DFT results

wolframite-type magnesium tungsten oxide in No. 13 was studied in r²SCAN, on the structure from HSE06, of the electrons alone, at long wavelengths, where its refractive index in r2SCAN equals 2.014 and its birefringence in r2SCAN equals 0.205. When it is measured, the refractive index is 2.0478 (at 633 nm, middle principal value, prism coupler).